First-principles data

## AgHfIrS4 (space group Ima2, No. 46)
r2SCAN+rVV10 results
volume: 19.5 A^3/atom

## PtAuSb2 (space group P-3m1, No. 164)
MS2 results
volume: 21.8 A^3/atom

## CsVO3 (space group Pbcm, No. 57)
r2SCAN results
volume: 19.4 A^3/atom
expt.: volume = 19.11 Å³/atom (diffraction)

## BaSrGa2F10 (space group Imm2, No. 44)
HSE06 results
volume: 16.1 A^3/atom